Computed values

F5 Ge1 Sb1 (P1)
functional: r2SCAN+rVV10 and r2SCAN
remark: signs depend on the cell's orientation
piezoelectric stress coefficient (e31): -0.38 C/m²
piezoelectric stress coefficient (e32): -0.42 C/m²
piezoelectric stress coefficient (e33): -0.67 C/m²
piezoelectric stress coefficient (e34): 0.15 C/m²
piezoelectric stress coefficient (e35): -0.07 C/m²
piezoelectric stress coefficient (e36): -0.03 C/m²

As1 S2 Sb2 (C2/m), hole transport
functional: HSE06 + spin-orbit coupling
Seebeck coefficient at 300 K (doping 1e+18 per cm³): 346 μV/K
Seebeck coefficient at 300 K (doping 1e+19 per cm³): 162 μV/K
Seebeck coefficient at 300 K (doping 1e+20 per cm³): 51 μV/K

Ge1 Mg4 Si1 (P4/mmm)
functional: r²SCAN
rms displacement along one axis at 298 K (Mg): 0.098 Å
rms displacement along one axis at 298 K (Ge): 0.082 Å
rms displacement along one axis at 298 K (Si): 0.083 Å

ZnSnTe2 (zinc tin telluride) (R-3m), (1+1) SL
functional: SG4
volume: 26.1 Å³ per atom

ScSbS2F2 (Pmn21)
functional: rVV10
lowest optical phonon at the zone centre (negative if imaginary): 36.31 cm⁻¹

RbBiS2 (rubidium bismuth sulfide) (R3m)
functional: r2SCAN+rVV10
computed band gap: 1.66 eV
lab value: RbBiS2 (R-3m): band gap 1.36 eV (300 K, thermal gap)

zinc hexafluorotitanate (R-3), CB electrons
functional: r2SCAN + spin-orbit coupling
remark: The electrons are so heavy that they may hop rather than move in bands, which the calculation assumes
highest power factor over relaxation time (300 K): 7.2 ×10¹⁰ W/(m K² s)
highest power factor over relaxation time (600 K): 4.7 ×10¹⁰ W/(m K² s)
highest power factor over relaxation time (900 K): 3.3 ×10¹⁰ W/(m K² s)

(101)-oriented Ge1 Si3 surface (P-4m2), top layer half a plane of Si, then GeSi, from the bulk band edges
functional: HSE
surface ionization energy: 5.43 eV

Ce2Ni3Si5 (cerium nickel silicide) (Ibam)
functional: r²SCAN
mean Bader charge (Ce): 1.46 e
mean Bader charge (Ni): -0.68 e
mean Bader charge (Si): -0.18 e

Cu2Al2S2TeSe (P1)
functional: PET-OMAD-S (machine-learned potential)
energy of formation: -0.61 eV per atom

Ga2TiO5 (Pnnm)
functional: r²SCAN
volume: 12.7 Å³ per atom

ScAgGa (P63/mmc)
functional: r²SCAN
energy of formation: -0.46 eV per atom

CaRuF6 (calcium ruthenium fluoride) (C2/m)
functional: r2SCAN+rVV10
electrons per atom (filled shells, Ru 4d): 5.6
band centre from the valence band top (filled shells, Ru 4d): -3.98 eV
electrons per atom (filled shells, F 2p): 5.6
band centre from the valence band top (filled shells, F 2p): -4.77 eV

Ni5CuGa2 (Pbam)
functional: r²SCAN
mean Bader basin volume (Ni): 11.3 Å³
mean Bader basin volume (Cu): 11.0 Å³
mean Bader basin volume (Ga): 11.1 Å³

Hf3Ti3GaSb2 (hafnium titanium gallium antimonide) (P-62m), Sb-121 Moessbauer spectrometry
functional: r²SCAN
isomer shift against InSb (Sb): 2.58 mm/s
quadrupole coupling (Sb): 0.09 mm/s
field gradient Vzz (Sb): -0.21 ×10²¹ V/m²
field gradient's asymmetry (Sb): 0.00

Sc2RuGe (P4/mmm)
functional: r²SCAN
interband ε2 (0.5 eV): 24
interband ε2 (0.75 eV): 29
interband ε2 (1 eV): 29
interband ε2 (1.25 eV): 31
interband ε2 (1.5 eV): 26
interband ε2 (2 eV): 19

Cu2ZrSb2O4Se2 (I4/mmm)
functional: r²SCAN
density: 6.99 g/cm³

Ta3Nb4Rh intermetallic (P4/mmm)
functional: r²SCAN
shear modulus: 49.3 GPa
Young's modulus: 137 GPa
Poisson ratio: 0.39
density: 12.1 g/cm³
hydrostatic bulk modulus: 201 GPa
universal anisotropy index: 0.10

TlTcH2Cl8 (C2/m)
functional: r2SCAN+rVV10
distance to the next valence band of its spin: 0.47 eV

BaAgCu2Cl6 (barium silver copper chloride) (P-1)
functional: r2SCAN+U+rVV10
field gradient Vzz (Ag): -1.81 ×10²¹ V/m²
field gradient's asymmetry (Ag): 0.86
field gradient Vzz (Ba): 5.34 ×10²¹ V/m²
field gradient's asymmetry (Ba): 0.97
quadrupole coupling size (Ba): 30.5 MHz
highest NQR line (Ba): 17.4 MHz

Cs1 Fe1 O8 S2 (P-3), at T = 300 K
functional: r2SCAN+U
lattice thermal conductivity: 1.6 W/(m K)
isotopically pure lattice thermal conductivity: 1.6 W/(m K)
isochoric heat capacity: 1.80 MJ/(m³ K)

NiPtF6 (nickel platinum fluoride) (P-31c)
functional: HSE
sizes of the largest moments within atomic spheres (Ni): 1.76 μB

K6NiCl8 (potassium nickel chloride) (Fm-3m)
functional: r2SCAN+U+rVV10
effective density of valence states at 300 K: 9.5e+20 per cm³
distance to the next valence band of its spin: 0.00 eV
distance to the valence top of the other spin: 0.29 eV

Cu2 Ge1 S2 Se2 Zn1 (Fmm2)
functional: r²SCAN
mean Bader basin volume (Cu): 14.3 Å³
mean Bader basin volume (Zn): 14.0 Å³
mean Bader basin volume (Ge): 14.9 Å³
mean Bader basin volume (Se): 27.5 Å³
mean Bader basin volume (S): 24.1 Å³

Rh4PdIn5 intermetallic (P4/mmm)
functional: r²SCAN
resistivity times mean free path along worst axis: 16.6 ×10⁻¹⁶ Ω m²

Mg3MoO6 (magnesium molybdenum oxide) (R3), at T = 600 K
functional: r²SCAN
lattice thermal conductivity within one 100 nm grain (a): 3.0 W/(m K)
lattice thermal conductivity within one 100 nm grain (b): 3.0 W/(m K)
lattice thermal conductivity within one 100 nm grain (c): 2.6 W/(m K)

Fe3 Nb1 O14 Si2 Sr3 (P321), Al_Si, 1 in every 6 substituted
functional: GGA-PBEsol
remark: not the ground state
substitution energy: 1.65 eV

VPd2Au (P4/mmm), +1.5% uniaxial strain along [100], other dimensions held
functional: rSCAN
density of states within about 0.2 eV of the Fermi level: 0.851 states/eV per atom
mean Fermi velocity: 4.198 10⁵ m/s

perovskite gadolinium indate
functional: HSE
computed least direct gap: 4.23 eV
computed band gap with spin-orbit coupling: 4.23 eV

Zn3MnSe4 (P-43m)
functional: r2SCAN + spin-orbit coupling
magnetic anisotropy constant: -0.022 MJ/m³
magnetic anisotropy energy: -0.025 meV per magnetic atom

CaAl4S7 (calcium aluminum sulfide) (Pmn21)
functional: r2SCAN shifted to the HSE06 gap
refractive index at long wavelengths: 2.07
electronic permittivity: 4.28
refractive index at 589 nm: 2.13
birefringence at long wavelengths: 0.030
birefringence at 589 nm: 0.034
Abbe number: 24

In2Ga3Bi intermetallic (C2/m)
functional: r²SCAN
band centre from the Fermi level (filled shells, Ga 4p): -3.69 eV
electrons per atom (filled shells, Bi 6s): 1.7
band centre from the Fermi level (filled shells, Bi 6s): -10.71 eV
electrons per atom (filled shells, Bi 6p): 3.1
band centre from the Fermi level (filled shells, Bi 6p): -2.73 eV